tetragonal Al3Cu4 (I4/mmm, tetragonal), uniaxial strain ∥ [001]: -1% | DFT-PBEsol (remark: doubtful: two programs disagree under PBEsol) | uniaxial stress, positive in tension -1.692 GPa
rhombohedral Y2CS(10-11) (R-3m, rhombohedral), a half layer of S termination above Y, from the bulk band edges | hybrid DFT (HSE06) | surface ionization energy 4.25 eV
cubic Pb3InSe3Br (Pm-3m, cubic) | r2SCAN+rVV10 | density 7.48 g/cm³ | energy above competing phases 155 meV/atom | cohesive energy 3.24 eV/atom | states at Fermi level 0.31 per eV per atom
orthorhombic Y3TeO7 (Cmcm, orthorhombic) | DFT (r2SCAN) | formation energy -2.97 eV/atom
orthorhombic Hf3Zr2Mn (Cmmm, orthorhombic) | DFT (r2SCAN) | colour CIELAB (L*) 79 | colour CIELAB (a*) 1 | colour CIELAB (b*) -1 | colour CIELAB (C*) 1
tetragonal Ba2Mg4GaSi3 (P-4m2, tetragonal) | DFT (r2SCAN) | mean Bader basin volume (Ba) 28.1 Å³ | mean Bader basin volume (Mg) 7.6 Å³ | mean Bader basin volume (Ga) 32.5 Å³ | mean Bader basin volume (Si) 42.2 Å³
Ruddlesden–Popper Ba3Sn2O7 | r2SCAN+rVV10 | magnetic moment 0.00 μB/atom
rhombohedral LaAlO3 (R-3c, rhombohedral), -4.5% biaxial strain in (0001), no Poisson relaxation | DFT-PBEsol | lowest optical phonon at the zone centre (negative if imaginary) -94.74 cm⁻¹ | mean electronic relative permittivity 4.866 | long-wavelength refractive index (mean over directions) 2.206 | birefringence (extraordinary less ordinary index) -0.002 [experimental value: unstrained LaAlO3 (R-3c): refractive index = 2 (single crystal, at 611 nm); unstrained LaAlO3 (perovskite, R-3c): electronic permittivity = 4.51 (single crystal, FTIR reflectivity with factorized TO-LO fit)]
LiMgAlH6 (P321) | r2SCAN shifted to the HSE06 gap | onset of direct absorption at 1 per μm 5.23 eV | calculated onset above band gap 0.69 eV | onset of direct absorption at 10 per μm 5.76 eV | direct absorption at 589 nm 0.00 per μm | efficiency of an ideal solar cell 0.5 μm thick by direct absorption 0.0 %
monoclinic Rb2CeSc2Se6 (C2/m, monoclinic) | r2SCAN+rVV10 | elastic constant (C44) 16.6 GPa | elastic constant (C55) 15.8 GPa | elastic constant (C66) 24.6 GPa | elastic constant (C15) -6.4 GPa | elastic constant (C25) 7.9 GPa | elastic constant (C35) 0.4 GPa
CoIr (P4/mmm) | DFT (r2SCAN) | absorption of a small sphere in water (400 to 700 nm) 7.8 μm²/μm³ | absorption of a small sphere in water (700 to 1350 nm) 2.0 μm²/μm³
rhombohedral In3Sn3RuSi2AsO8 (R3m, rhombohedral) | r2SCAN, on the structure from r2SCANh, of the electrons alone, at long wavelengths | refractive index in r2SCAN 2.806 | birefringence in r2SCAN 0.019
orthorhombic Sr2AlSnSe5 (Cmc2_1, orthorhombic) | r2SCAN+rVV10 | plasma frequency 1.77 eV | rms Fermi velocity 3.40 ×10⁵ m/s | resistivity times mean free path 56.5 ×10⁻¹⁶ Ω m² | lowest plasma frequency 1.40 eV | highest plasma frequency 2.15 eV | resistivity times mean free path along best axis 38.1 ×10⁻¹⁶ Ω m²
rhombohedral MgMnCo2 (R-3m, rhombohedral) | PET-OMat-S (machine-learned potential) | bulk modulus 126 GPa
wurtzite InN | HSE06 with spin–orbit coupling | hole mass in the heaviest direction 1.6 m_e | hole density of states mass 2.1 m_e | effective density of valence states at 300 K 7.4e+19 per cm³
Cs2OSeCl4 (Cmcm) | hybrid DFT (HSE06) | calculated band gap 4.01 eV
monoclinic Sc3IrC4 (C2/m, monoclinic) | DFT (r2SCAN) | states at Fermi level with spin-orbit coupling 0.17 per eV per atom | cohesive energy with spin-orbit coupling 6.73 eV/atom
NiSb2O6 (P42/mnm), O 1s core level, reference: IrO2, in space group 136 | DFT (r2SCAN) | binding energy from the valence band top 529.47 eV | binding energy shift -0.53 eV | initial state part of the shift -2.10 eV | screening part of the shift 1.56 eV
orthorhombic Ag4Al3 (Immm, orthorhombic), +2% biaxial strain in (001), no Poisson relaxation | HISS | density of states within about 0.2 eV of the Fermi level 0.232 states/eV per atom | energy relative to the unstrained cell 7.504 meV/atom | mean in-plane stress, positive in tension 3.333 GPa
rhombohedral Ba3Nb2O8(0001) on a cubic PbS(100) substrate | r2SCAN+rVV10 with HSE06 band edges | valence offset (film less substrate) -3.09 eV
tetragonal SrZnGaAl2 (I4mm, tetragonal) | DFT (r2SCAN) | resistivity times mean free path along worst axis 61.8 ×10⁻¹⁶ Ω m²
monoclinic MgIn2O4 (Cm, monoclinic) | r2SCAN shifted to the HSE06 gap | onset of direct absorption at 1 per μm 3.27 eV | calculated onset above band gap 0.36 eV | onset of direct absorption at 10 per μm 3.99 eV | direct absorption at 589 nm 0.00 per μm | efficiency of an ideal solar cell 0.5 μm thick by direct absorption 2.3 %
tetragonal Zn3MnSe4(001) (I-42m, tetragonal), a half layer of Zn termination above 2 Se | DFT (r2SCAN) | outer atoms move out from slab middle (Zn) -1.25 Å
K2SCl4I2 (I4/m) | r2SCAN-L | volume 30.4 Å³/atom